First-principles data

formula & symmetry & functional & remark & result & experiment \\
\hline
C4H10N4Si & P21 & r2SCAN+rVV10 & - & hydrostatic pressure coefficient of the energy gap -24.5 meV/GPa; calculated V(dE_g/dV) 0.22 eV; calculated slope of the minimum direct gap vs. ln(V/V0) 0.22 eV; K 9.1 GPa & - \\
AlCo2Fe2GaTi2 & P-4m2, No. 115 & r²SCAN & - & hydrostatic pressure coefficient of the energy gap 1.3 meV/GPa; calculated V(dE_g/dV) -0.28 eV; calculated slope of the minimum direct gap vs. ln(V/V0) -0.32 eV; K 210 GPa & - \\
LaYTe3 & Pnma & r2SCAN+rVV10 & - & hydrostatic pressure coefficient of the energy gap -41.6 meV/GPa; calculated V(dE_g/dV) 2.26 eV; calculated slope of the minimum direct gap vs. ln(V/V0) 2.53 eV; K 54.4 GPa & - \\
CuMg14AlO16 & Pmmm & r²SCAN & - & hydrostatic pressure coefficient of the energy gap 27.7 meV/GPa; calculated V(dE_g/dV) -4.64 eV; K 168 GPa & - \\
C12H13N3S & P-1 & r2SCAN+rVV10 & - & hydrostatic pressure coefficient of the energy gap -79.6 meV/GPa; calculated V(dE_g/dV) 0.93 eV; calculated slope of the minimum direct gap vs. ln(V/V0) 0.71 eV; K 11.7 GPa & - \\
Sr2MnGe2O7 & P-421m & r2SCAN+U & - & hydrostatic pressure coefficient of the energy gap 1.0 meV/GPa; calculated V(dE_g/dV) -0.08 eV; calculated slope of the minimum direct gap vs. ln(V/V0) -0.01 eV; log-log slope of magnetic moment versus volume 0.01; K 80.4 GPa & - \\
KTbP2O7·2H2O & P21/c, No. 14 & r²SCAN & 4f levels left out & hydrostatic pressure coefficient of the energy gap 84.5 meV/GPa; calculated V(dE_g/dV) -3.80 eV; calculated slope of the minimum direct gap vs. ln(V/V0) -3.82 eV; K 45.0 GPa & - \\
As2O8SrZr & P-3m1, No. 164 & r²SCAN & - & hydrostatic pressure coefficient of the energy gap 45.6 meV/GPa; calculated V(dE_g/dV) -3.23 eV; calculated slope of the minimum direct gap vs. ln(V/V0) -2.70 eV; K 70.8 GPa & - \\
Cl8HgNa6 & Fm-3m, No. 225 & r²SCAN & - & hydrostatic pressure coefficient of the energy gap -29.8 meV/GPa; calculated V(dE_g/dV) 0.68 eV; calculated slope of the minimum direct gap vs. ln(V/V0) 0.68 eV; K 22.7 GPa & - \\
β-BaH2O2 & - & r²SCAN & - & hydrostatic pressure coefficient of the energy gap 106 meV/GPa; calculated V(dE_g/dV) -4.99 eV; calculated slope of the minimum direct gap vs. ln(V/V0) -4.99 eV; K 47.2 GPa & - \\
MnIn2AlS6 & C2/c & r²SCAN & - & hydrostatic pressure coefficient of the energy gap 0.3 meV/GPa; calculated V(dE_g/dV) -0.02 eV; calculated slope of the minimum direct gap vs. ln(V/V0) 0.32 eV; log-log slope of magnetic moment versus volume 0.38; K 69.1 GPa & - \\
FeMnO6Ti2 & P1, No. 1 & r2SCAN+U & - & hydrostatic pressure coefficient of the energy gap -16.8 meV/GPa; calculated V(dE_g/dV) 2.95 eV; calculated slope of the minimum direct gap vs. ln(V/V0) 2.84 eV; log-log slope of magnetic moment versus volume 0.10; K 176 GPa & - \\
Ca4Fe3H22Mg4 & P-43m, No. 215 & r²SCAN & - & hydrostatic pressure coefficient of the energy gap 16.6 meV/GPa; calculated V(dE_g/dV) -1.09 eV; calculated slope of the minimum direct gap vs. ln(V/V0) -1.09 eV; K 65.9 GPa & - \\
CaLaFeO4 & I4mm & r2SCAN+U & - & hydrostatic pressure coefficient of the energy gap -14.4 meV/GPa; calculated V(dE_g/dV) 2.26 eV; calculated slope of the minimum direct gap vs. ln(V/V0) 2.20 eV; log-log slope of magnetic moment versus volume 0.13; K 156 GPa & - \\
Ag3O12P3Tl2 & C2/c, No. 15 & r²SCAN & - & hydrostatic pressure coefficient of the energy gap 72.8 meV/GPa; calculated V(dE_g/dV) -5.81 eV; calculated slope of the minimum direct gap vs. ln(V/V0) -5.41 eV; K 79.9 GPa & - \\
CuMnO6Sb & P42nm, No. 102 & r2SCAN+U & - & hydrostatic pressure coefficient of the energy gap 19.8 meV/GPa; calculated V(dE_g/dV) -4.18 eV; calculated slope of the minimum direct gap vs. ln(V/V0) -3.83 eV; log-log slope of magnetic moment versus volume 0.30; K 211 GPa & - \\
C2H8N8O6Sr & C2/c, No. 15 & r2SCAN+rVV10 & - & hydrostatic pressure coefficient of the energy gap -1.1 meV/GPa; calculated V(dE_g/dV) 0.04 eV; calculated slope of the minimum direct gap vs. ln(V/V0) 0.34 eV; K 33.2 GPa & - \\
PMCA Cu2S4SnZn & - & r²SCAN & - & hydrostatic pressure coefficient of the energy gap 25.7 meV/GPa; calculated V(dE_g/dV) -2.00 eV; calculated slope of the minimum direct gap vs. ln(V/V0) -2.52 eV; K 77.7 GPa & Cu2S4SnZn (ordered kesterite, I-4): bulk modulus 74 GPa (300 K, high-pressure powder XRD) \\
orthorhombic BaSi2 & Pnma, No. 62 & r²SCAN & - & hydrostatic pressure coefficient of the energy gap -64.0 meV/GPa; calculated V(dE_g/dV) 2.16 eV; calculated slope of the minimum direct gap vs. ln(V/V0) 1.87 eV; K 33.7 GPa & bulk modulus 27.94 GPa (powder, high-pressure X-ray diffraction) \\
Cu3F6KO8P3 & C2/c, No. 15 & r²SCAN & - & hydrostatic pressure coefficient of the energy gap 13.7 meV/GPa; calculated V(dE_g/dV) -0.42 eV; calculated slope of the minimum direct gap vs. ln(V/V0) -0.35 eV; log-log slope of magnetic moment versus volume 0.09; K 30.8 GPa & - \\
Bi6HfO16P2 & C2, No. 5 & r²SCAN & - & hydrostatic pressure coefficient of the energy gap -10.9 meV/GPa; calculated V(dE_g/dV) 0.62 eV; calculated slope of the minimum direct gap vs. ln(V/V0) 0.62 eV; K 57.1 GPa & - \\
SrCuTeO5 & C2/c & r²SCAN & - & hydrostatic pressure coefficient of the energy gap 36.6 meV/GPa; calculated V(dE_g/dV) -3.58 eV; calculated slope of the minimum direct gap vs. ln(V/V0) -3.31 eV; log-log slope of magnetic moment versus volume -0.12; K 97.8 GPa & - \\
CaCu2F6 & C2/m, No. 12 & r²SCAN & - & hydrostatic pressure coefficient of the energy gap -26.6 meV/GPa; calculated V(dE_g/dV) 1.39 eV; calculated slope of the minimum direct gap vs. ln(V/V0) 1.24 eV; log-log slope of magnetic moment versus volume -0.04; K 52.2 GPa & - \\
Ga4MgNiO8 & R3m, No. 160 & r2SCAN+U & - & hydrostatic pressure coefficient of the energy gap 26.1 meV/GPa; calculated V(dE_g/dV) -5.08 eV; calculated slope of the minimum direct gap vs. ln(V/V0) -5.07 eV; log-log slope of magnetic moment versus volume 0.01; K 194 GPa & - \\